| crystal | symmetry | system | functional | remark | result | experimental value |
|---|---|---|---|---|---|---|
| cubic Ba2BiAlO6 | No. 225 | - | r2SCAN | - | bulk elastic modulus 146 GPa | - |
| monoclinic C12H8Cl2CuN4 | No. 14 | - | r²SCAN+rVV10 | - | Cu 3d PDOS per atom integrated over occupied states 9.3; Cu 3d-band center vs. VBM (occupied states) -2.12 eV; C 2p PDOS per atom integrated over occupied states 2.6; C 2p-band center vs. VBM (occupied states) -5.59 eV; N 2p PDOS per atom integrated over occupied states 3.4; N 2p-band center vs. VBM (occupied states) -4.26 eV | - |
| Sr2Cd3GaSn4 | P-4m2 | - | PBEsol | - | E_f -0.3 eV/atom | - |
| KSnH | Ama2 | (100) surface, 14.0 Å film | HSE06 | - | surface formation energy 0.5 J/m² | - |
| L12 Ni3Fe | - | - | r²SCAN+rVV10 | - | cell volume per atom 11 Å³ per atom | volume 11.14 Å³/atom (diffraction) |
| triclinic Fe4Ti2O9 | No. 1 | - | r²SCAN+U | - | E_f -2.3 eV/atom | - |
| tetragonal Fe2Pd9Cu | No. 123 | - | r2SCAN | - | magnetic moment per atom 0.8 μB/atom | - |
| monoclinic ScB3O6 | No. 5 | - | HSE06 | - | theoretical Eg (direct) 6.51 eV | - |
| monoclinic MnTh2Se5 | No. 15 | - | r²SCAN+rVV10 shifted to the HSE06 gap | - | refractive index in the long-wavelength limit 2.92; clamped-ion dielectric permittivity ε(∞) 8.54; refractive index at 589 nm 3.24; double refraction at long wavelengths 0.079; birefringence (λ = 589 nm) 0.120; E_onset (direct absorption, α = 1/μm) 2.43 eV | - |
| orthorhombic LiScHfO4 | No. 74 | - | r²SCAN+SOC | - | valence-band spin splitting 0.00 meV; spin-splitting parameter α of the valence band 0.00 eV Å; spin splitting of the conduction band 0.00 meV; conduction band spin splitting parameter αc 0.00 eV Å | - |
| cuprite Cu2O | - | H in an interstitial position | HSE06 | - | zero-phonon line energy E_ZPL for capture of a hole by the defect with charge -1 1.62 eV; Franck–Condon shift for hole capture at charge -1 0.36 eV; average phonon energy ⟨ħω⟩ for hole trapping at a defect of charge -1 35 meV; classical NMP hole-capture barrier (initial charge state -1) 1.08 eV; free-to-bound emission peak (radiative hole capture, initial q = -1) 1.26 eV; full width at half maximum of the emission band at 300 K for hole capture at charge -1 0.35 eV | - |
| a-Si33.33O66.67 | - | In substitutional on Si | HSE06 | this method missed its lab check; a learned potential made the glass; HSE06 spreads holes too much in silica | 1σ site-to-site variation in the vertical trap level above EV, charge state change 0 to -1 0.31 eV; 1σ site-to-site variation in the vertical trap level above EV, charge state change -1 to 0 0.06 eV; 1σ site-to-site variation in the vertical trap level above EV, charge state change -2 to -1 0.79 eV | - |